{"formula": "TaMnF7", "sg": "Imma", "xc": "r2SCAN+U", "calculated density [g cm⁻³]": 3.93}
{"formula": "TcRuI6", "sg": "P-31m", "xc": "r2SCAN+rVV10", "calculated density [g cm⁻³]": 5.85, "energy above the convex hull of competing phases [meV per atom]": -2, "E_coh [eV atom⁻¹]": 2.94}
{"formula": "Al2GaAsSb2", "sg": "Cm", "xc": "DFT (PBEsol)", "formation energy per atom [eV atom⁻¹]": -0.2}
{"formula": "Ag2GeTe3", "sg": "Cc", "case": "gap: HSE06, wavelength: 589, thickness: 500", "xc": "r2SCAN+rVV10", "calculated Kane energy at the minimum direct band gap [eV]": 1.70}
{"formula": "KNa4CuO3", "sg": "P4mm", "xc": "DFT (r2SCAN)", "valence-band-edge weight projected onto oxygen p orbitals [%]": 47, "Cu-d weight at the VB edge [%]": 50}
{"formula": "Ba2LaBiO6", "sg": "C2/m", "measured": "optical gap 1.77 eV (monoclinic double perovskite, powder, diffuse reflectance)", "xc": "hybrid DFT (HSE06)", "calculated bandgap [eV]": 3.5}
{"formula": "monoclinic indium tantalate", "case": "on the lattice of YTaO4", "xc": "HSEsol", "calculated bandgap [eV]": 4.8}
{"formula": "IrI4F2", "sg": "C2/m", "case": "no spin", "xc": "rev-vdW-DF2", "formation energy per atom [eV atom⁻¹]": -0.5}
{"formula": "zinc-blende aluminum arsenide", "sg": "F-43m", "measured": "shear modulus 42.4 GPa, Young's modulus 116 GPa, C11 119 GPa (zincblende, 298 K), C12 57.2 GPa (zinc blende, 300 K), C44 57.2 GPa (zinc blende, 300 K)", "xc": "DFT (PBEsol)", "GH [GPa]": 39.70, "E_Hill [GPa]": 100.6, "C11 [GPa]": 107.8, "C12 [GPa]": 54.17, "C44 [GPa]": 51.67}
{"formula": "Zn3Hg3SeTe5", "sg": "P3m1", "xc": "hybrid DFT (HSE06)", "calculated bandgap [eV]": 0.5}
{"formula": "TiCaNa2S4", "sg": "C2", "xc": "r2SCAN+rVV10", "calculated minimum direct energy gap [eV]": 1.28}
{"formula": "BaBC3N3", "sg": "R-3c", "xc": "DFT (r2SCAN)", "high-frequency dielectric constant ε∞": 3.95, "min. optical phonon freq. (Γ point) [cm⁻¹]": 72, "highest zone-centre phonon wavenumber with the longitudinal-optical (LO) correction [cm⁻¹]": 2168}
{"formula": "In4NiSr", "sg": "Cmcm", "xc": "DFT (r2SCAN)", "cell volume per atom [A^3/atom]": 23}
{"formula": "Zn2AgCo", "sg": "P4/mmm", "case": "+1% biaxial strain in the (001) plane, other dimensions held", "xc": "DFT (PBEsol)", "remark": "doubtful", "density of electronic states g(E) within roughly 0.2 eV on either side of the Fermi level [states/eV per atom]": 0.506}
{"formula": "rock-salt strontium sulphide", "case": "+1% uniaxial strain along [001]", "measured": "unstrained SrS (Fm-3m): volume 27.27 Å³/atom (diffraction)", "xc": "DFT (PBEsol)", "cell volume per atom [A^3/atom]": 27}
{"formula": "2H-tin(IV) sulfide", "sg": "P-3m1", "measured": "band gap 2.2 eV (n-type)", "xc": "GW (G₀W₀@PBEsol)", "calculated bandgap [eV]": 1.9}
{"formula": "NaCl-type lutetium monosulfide", "measured": "volume 19.21 Å³/atom (diffraction)", "xc": "PET-OMat-S (machine-learned potential)", "cell volume per atom [A^3/atom]": 19}
{"formula": "Ti3Mo", "sg": "Fm-3m", "xc": "DFT (PBE)", "formation energy per atom [eV atom⁻¹]": 0.0}
{"formula": "MgZnO2", "sg": "Pmc21", "xc": "a calculation of effective masses (r2SCAN on HSE06's structure, without spin-orbit coupling)", "minimum eigenvalue of the hole effective-mass tensor [m₀]": 1.29, "mh* along the heaviest direction [m₀]": 18.85, "splitting between the top two valence bands at the VBM [eV]": 0.03, "minimum interband spacing to the next-higher band over near-edge electron states [eV]": 3.95, "smallest energy separation to the next band among states near the valence band maximum [eV]": 0.01}
{"formula": "barium azide", "sg": "P2_1/m", "xc": "r2SCAN, of the electrons alone, at long wavelengths", "index of refraction (n)": 1.712, "Δn": 0.310}
{"formula": "HgBeS2", "sg": "R3m", "xc": "LAK", "cell volume per atom [A^3/atom]": 20}
{"formula": "AgLaO3", "sg": "Pnma", "xc": "DFT (r2SCAN)", "formation energy per atom [eV atom⁻¹]": -1.9}
{"formula": "Co2BaO4", "sg": "C2", "xc": "r2SCAN+U", "calculated density [g cm⁻³]": 4.79}
{"formula": "RhZr2", "sg": "P6_222", "xc": "PBEsol, from the Fermi surface", "mean plasma frequency [eV]": 1.77}